DFT results

compound, space group, case, observed, method, remark, result
VMoC, I-4m2, -, -, PET-MAD-S 1.6 (machine-learned potential), without LO-TO splitting, top optical phonon 795 cm⁻¹
PdFeKF6, "Pnma, #62", -, -, r2SCAN+U, -, energy of formation -2.35 eV per atom
CrOF, "P42/m, #84", -, -, r2SCAN+U, -, density 4.56 g/cm³; energy above competing phases 43 meV/atom
Zn2MgO3, "I-4m2, #119", -, -, DFT-PBEsol, -, volume 11.8 Å³ per atom
Mg2SSe, "Cm, #8", -, -, DFT-PBEsol, -, mean electron mass 0.22 electron masses
PtTcTi2, "Fm-3m, #225", -, -, PBEsol with the coupling to phonons, -, Sommerfeld coefficient γ 11.99 mJ/(mol K²)
BaTlCsTe3, "Cmcm, #63", -, -, DFT-r2SCAN, -, density 5.15 g/cm³; energy above competing phases 35 meV/atom; cohesive energy 3.08 eV/atom
ZnCdS2, "P63mc, #186", -, -, DFT-PBEsol, doubtful, lattice constant c 13.04 Å
B20 AlPt, -, -, -, DFT-r2SCAN, -, density of states within about 0.2 eV of the Fermi level 0.153 states/eV per atom
Al2Au2La, "P4/nmm, #129", -, -, DFT-r2SCAN, -, density 9.37 g/cm³; energy above competing phases -43 meV/atom; cohesive energy 4.42 eV/atom; states at Fermi level 0.54 per eV per atom
CaSnP2S6, P21, -, -, r2SCAN+rVV10, -, density 3.09 g/cm³; energy above competing phases 6 meV/atom; cohesive energy 3.96 eV/atom
TiZrN2, "R-3m, #166", -, -, DFT-r2SCAN, -, share of sunlight that a flat surface absorbs 20 %; plasmonic quality −ε1/ε2 at 633 nm 3.84; reflectance at 633 nm 87 %; contrast of the reflectance between polarisations at 633 nm 2 points; ratio of the second-greatest to the greatest of the three principal plasma energies 0.97
Pb3Lu3Gd2, "P63/mcm, #193", -, -, DFT-r2SCAN, -, largest atomic moment 7.35 μB; magnetisation 0.00 T; size of the spin polarisation at Fermi level 0.0 %; lead of parallel spins over the best other order -3 meV per magnetic atom
scheelite SrWO4, I41/a, -, -, r2SCAN+U, -, volume 14.7 Å³ per atom
K2SeS2, "P21, #4", -, -, DFT-r2SCAN, -, density 2.54 g/cm³; energy above competing phases 23 meV/atom; cohesive energy 2.96 eV/atom
NaInTe2, I4/mcm, -, -, an optimally tuned hybrid (PBE-based), -, tuned share of exact exchange at short range 31.2 %; spread of the Wannier function that it's tuned on 3.00 Å²
Ti5Si3, "P63/mcm, #193", -, -, DFT-r2SCAN, -, Fermi velocity 2.88 10⁵ m/s
B4 ZnO, -, +1.6% equibiaxial strain in (0001), "ZnO (P63mc): highest zone-centre phonon = 552 cm⁻¹ (the silent B1 mode, at 10 K, by inelastic neutron scattering, on a single crystal)", DFT-PBEsol, without LO-TO splitting, top optical phonon 517 cm⁻¹
Pd2Li4As, "R-3m, #166", -, -, DFT-r2SCAN, -, volume 13.7 Å³ per atom
Mo2Nb, "I4/mmm, #139", -, -, DFT-PBE, -, lowest optical phonon at the zone centre (negative if imaginary) 186.1 cm⁻¹
GaPtSi, "F-43m, #216", element: Pt, -, DFT-r2SCAN, -, mean screening shift of Pt 4f7/2 0.83 eV
Tl5Pd3Cs2, "R-3m, #166", -, -, DFT-r2SCAN, -, density 8.66 g/cm³; energy above competing phases -8 meV/atom; cohesive energy 2.66 eV/atom; states at Fermi level 0.47 per eV per atom
Fe5Li2S8, "C2, #5", -, -, DFT-r2SCAN, -, largest atomic moment 3.38 μB; magnetisation 0.15 T
Ni4LaSi, "Cmmm, #65", -, -, DFT-r2SCAN, -, shear modulus 57.9 GPa; Young's modulus 154 GPa